r2SCAN predicts that NiSbO4 in I41md (constrained to the NiPO4 lattice) has a ⟨dNN⟩ of 1.806 Å and a ⟨d⟩ from the Sb site to its 4 NNs of 1.867 Å.

r2SCAN with HSE06 band edges predicts that a S antisite on the O site (S_O) in Y2OS2 in P21/c has an ε(0/+2) − Ev of 0.71 eV and an Ec − ε(0/+2) of 2.87 eV.

HSE06 gives Ra2LaPaO6 in Fm-3m a theoretical smallest valence-to-conduction band separation at the same k-point of 4.89 eV, a theoretical band gap with SOC of 4.50 eV and a theoretical min. direct gap (incl. SOC) of 4.50 eV.

r2SCAN predicts that MgTaB4 in Immm has a volume-normalised absorption cross-section of a small spherical particle in water over 400–700 nm of 17 μm²/μm³ and a volume-normalised absorption cross-section of a small spherical particle in water over 700–1350 nm of 6.6 μm²/μm³.

r2SCAN+rVV10 predicts that tetragonal BaTiO3(210) on RbYS2(10-14) has a work of interfacial separation of 1.41 J/m^2, a shortest distance across the interface of 2.26 Å and a dipole-induced potential shift at the interface of 0.16 eV.

r2SCAN gives Ti6MnAl3 in P21/m a mean atomic volume of 16 A^3/atom.

r2SCAN gives YFeC in Imma an ωp of 1.01 eV, a √⟨v_F²⟩ of 2.21 ×10⁵ m/s, an interconnect figure of merit ρλ of 124 ×10⁻¹⁶ Ω m², a minimum plasma frequency of 0.95 eV, an ωp,max of 1.11 eV and an electrical resistivity times electron mean free path (ρ·λ) for transport along the best axis of 93.4 ×10⁻¹⁶ Ω m².

optB88-vdW predicts that ZrNb2MoS8 in Imm2 has an average DOS within approximately ±0.4 eV of the Fermi level of 0.675 states/eV per atom.

r2SCAN gives Fe2RuGe in F-43m a mean Bader basin volume V_Bader of Fe of 10.7 Å^3, a mean Bader basin volume V_Bader of Ru of 15.8 Å^3 and a mean Bader basin volume V_Bader of Ge of 13.2 Å^3.

r2SCAN gives PrY3S6 in P21/m (at a temperature of 600 K) a median MFP of heat-carrying phonons of 16 nm, a median vg of heat-carrying phonons of 2.6 km/s and a median relaxation time of heat-carrying phonons of 6.3 ps.

r2SCAN and r2SCAN+rVV10 gives Zn2SnSe4 in I-42m (remark: signs depend on the cell's orientation) a Pockels coefficient r63 of 4.52 pm/V and a Pockels coefficient r41 of 4.28 pm/V.

Experiment gives RbOs2O6 (Fd-3m) a = 10.108 Å (2 K, diffraction). LDA predicts that RbOs2O6 β-pyrochlore has a unit-cell parameter a of 10.023 Å.

r2SCAN gives Pt3Cu4 in Imm2 a DOS(EF) of 0.58 per eV per atom.

r2SCAN gives Ag3ZnAl6 in P-3m1 an imaginary part of the dielectric constant due to interband transitions at 3 eV of 9.8 and an imaginary part of the dielectric constant due to interband transitions at 5 eV of 2.3.

r2SCAN predicts that Chevrel-phase YMo6S8 has a worst-axis ρ0λ of 97.7 ×10⁻¹⁶ Ω m².

r2SCAN+rVV10 gives Pm-3n Nb3Ge(100) on Fm-3m LiCl(100) a shortest distance across the interface of 2.77 Å and a dipole-induced potential shift at the interface of 1.24 eV.